Computed values

[DFT-r2SCAN] Dy2Ni3Si5 (space group Ibam): shear modulus μ = 85.3 GPa, Young modulus = 214 GPa, Poisson's ratio = 0.26, mass per unit volume = 7.20 g cm⁻³, incompressibility K = 146 GPa, A_U = 0.19
[r2SCAN with HSE06 band edges] pyrochlore In2Ge2O7, v_In, under the most favorable growth conditions for the defect: formation energy in the +3 charge state with the Fermi level at the valence band maximum = 2.99 eV, formation energy in the +2 charge state with the Fermi level at the valence band maximum = 3.29 eV, formation energy in the 0 charge state with the Fermi level at the valence band maximum = 5.68 eV, formation energy in the -2 charge state with the Fermi level at the valence band maximum = 7.78 eV, formation energy in the -3 charge state with the Fermi level at the valence band maximum = 9.27 eV
[r2SCAN with HSE06 band edges] LaPS (space group Pnma): n-type doping limit below the CBM = -1.04 eV
[r2SCAN+rVV10] La8Bi5As (space group I-4): La 5d orbital occupancy per atom = 2.1, centre of gravity of the occupied La 5d states with respect to the Fermi energy = -2.05 eV, La 4f orbital occupancy per atom = 0.1, centre of gravity of the occupied La 4f states with respect to the Fermi energy = -1.66 eV, Bi 6s orbital occupancy per atom = 1.6, centre of gravity of the occupied Bi 6s states with respect to the Fermi energy = -10.92 eV
[DFT-r2SCAN] VRu4Ge3 (space group I4/mmm): logarithmic derivative of the magnetic moment with respect to volume = 1.72, incompressibility K = 242 GPa
[DFT-HSE06] C4H6MnO6 (space group P212121): calculated bandgap = 5.34 eV
[r2SCAN+rVV10] LuOI (space group P4/nmm), absolute temperature 300 K: phonon frequency below which 50% of the heat is carried = 59 cm-1, phonon frequency below which 90% of the heat is carried = 424 cm-1
[DFT-r2SCAN] K3Na2LiTeO6 (space group Cc): B_0 = 61 GPa
[DFT-HSE06] Ca3AsCl3 (space group Pm-3m), C_As: donor level (1+/0) above E_v = 0.35 eV, donor level (1+/0) below E_c = 2.38 eV, acceptor level (0/1-) above E_v = 1.16 eV, acceptor level (0/1-) below E_c = 1.57 eV
[r2SCANh] GeSeS (space group I212121): calculated bandgap = 2.92 eV
[DFT-r2SCAN] Ba2VSe3F2 (space group Pnma): Ba 5p orbital occupancy per atom = 6.0, barium 5p band centre (filled states only, valence band top at zero) = -12.29 eV, V 3d orbital occupancy per atom = 3.6, vanadium 3d band centre (filled states only, valence band top at zero) = -2.01 eV, Se 4p orbital occupancy per atom = 4.8, selenium 4p band centre (filled states only, valence band top at zero) = -2.14 eV
[DFT-r2SCAN] Ti2Al (space group P63/mmc): shear modulus μ = 76 GPa, Young modulus = 188 GPa
[DFT-r2SCAN] Co2ZnGa (space group P4/mmm): V_zz(Co) = 0.11 ×10²¹ V/m², quadrupole asymmetry parameter for cobalt = 0.67, absolute value of the nuclear quadrupole coupling constant of cobalt = 1.13 MHz, highest Co NQR frequency = 0.231 MHz, V_zz(Zn) = 0.92 ×10²¹ V/m², quadrupole asymmetry parameter for zinc = 0.80
[DFT-r2SCAN] Cs2SiF6 (space group Fm-3m): ΔE_hull = 0.0 meV atom⁻¹, atomisation energy per atom = 4.69 eV per atom, mass per unit volume = 3.86 g cm⁻³
[DFT-r2SCAN] Ti5AlSb2 (space group I4/mcm): volume = 17.8 A^3/atom
[mBJ] powellite (CaMoO4), (110) plane strained biaxially by -0.5%: calculated minimum vertical band gap = 4.299 eV; vs lab value: unstrained CaMoO4 (I41/a): band gap 4.76 eV (single crystal, optical absorption edge)
[r2SCAN+U] NiPtO2 (space group R-3m): second-order elastic constant C11 = 259 GPa, second-order elastic constant C12 = 126 GPa, second-order elastic constant C13 = 136 GPa, second-order elastic constant C33 = 622 GPa, second-order elastic constant C44 = 73.1 GPa, second-order elastic constant C14 = -5.3 GPa
[DFT-r2SCAN] MgRh2Al10 (space group Cmcm): ε_1 at 633 nm = 0.76, imaginary part of the relative permittivity at 633 nm = 40
[DFT (LDA)] SiGeCl4 (space group Pmn21), (100) plane strained biaxially by +2%: energy relative to the unstrained structure = 1.522 meV atom⁻¹, half-trace of the in-plane stress tensor (compression negative) = 0.442 GPa
[DFT-r2SCAN] Sc2Ni3PtGa2 (space group P3m1): second-order elastic constant C11 = 213 GPa, second-order elastic constant C12 = 125 GPa, second-order elastic constant C13 = 98.6 GPa, second-order elastic constant C33 = 196 GPa, second-order elastic constant C44 = 48.0 GPa, second-order elastic constant C14 = 7.0 GPa
[HSE06 + SOC] rock salt GeSe (space group Fm-3m): intrinsic Seebeck coefficient at 300 K with DOS scattering = 248 uV/K, intrinsic Seebeck coefficient at 600 K with DOS scattering = 154 uV/K, intrinsic Seebeck coefficient at 900 K with DOS scattering = 118 uV/K
[r2SCAN+rVV10 shifted to the HSE06 gap] C5H5NS (space group P21/c): threshold energy for direct absorption of 1 per micrometer = 3.37 eV, calculated offset of the absorption onset above the band gap = 0.11 eV, threshold energy for direct absorption of 10 per micrometer = 3.46 eV, α_direct at λ = 589 nm = 0.00 per μm, η_max of an ideal 0.5 μm thick solar cell (direct transitions only) = 1.8 %
[DFT-r2SCAN] NaCaSiO3(OH) (space group P21), absolute temperature 300 K: phonon frequency below which 50% of the heat is carried = 72 cm-1, phonon frequency below which 90% of the heat is carried = 251 cm-1
[r2SCAN + SOC] MoMnNi14 (space group P4/mmm): spin-only magnetisation = 0.76 T
[r2SCAN with HSE06 band edges] CdZn4Se4S (space group Imm2), v_S, under the most favorable growth conditions for the defect (remark: further charges may be stable): formation energy in the +2 charge state with the Fermi level at the valence band maximum = -0.62 eV, formation energy in the +1 charge state with the Fermi level at the valence band maximum = 0.62 eV, formation energy in the 0 charge state with the Fermi level at the valence band maximum = 1.17 eV
[r2SCAN+U] Ra2MnB6O12 (space group R-3): nearest-neighbour bond length d(B–O) = 1.32 Å, nearest-neighbour bond length d(Mn–O) = 2.22 Å, nearest-neighbour bond length d(Ra–O) = 2.84 Å
[DFT-r2SCAN] ZrTa(PO4)3 (space group R3c): Fröhlich polaron constant α of conduction electrons = 5.67, α_h = 8.57, effective longitudinal optical phonon frequency = 85 meV
[DFT-r2SCAN] TiSi2-type TiGe2, absolute temperature 300 K: median phonon mean free path for heat conduction = 38 nm, median group speed of heat-conducting phonon modes = 3.1 km/s, median τ_ph (heat carriers) = 12 ps
[DFT-HSE06] LiCdInSe3 (space group Cm), (010) plane strained biaxially by +2%: calculated bandgap = 1.90 eV
[DFT-r2SCAN] Y3Zn4Sn2 (space group C2/m): average partial charge on yttrium by Bader partitioning = 1.62 e, average partial charge on zinc by Bader partitioning = -0.57 e, average partial charge on tin by Bader partitioning = -1.29 e
[DFT-r2SCAN] hexagonal perovskite Ba3ZnRu2O9(10-10), terminated by a half-occupied layer of Ba2Zn2, with O beneath: surface energy σ = 0.90 J m⁻²
[RPA+ on HSE06's orbitals] rock salt NaF, migration of the F vacancy, charge state +1: migration energy for a single jump over the shortest distance (3.25 Å) = 0.86 eV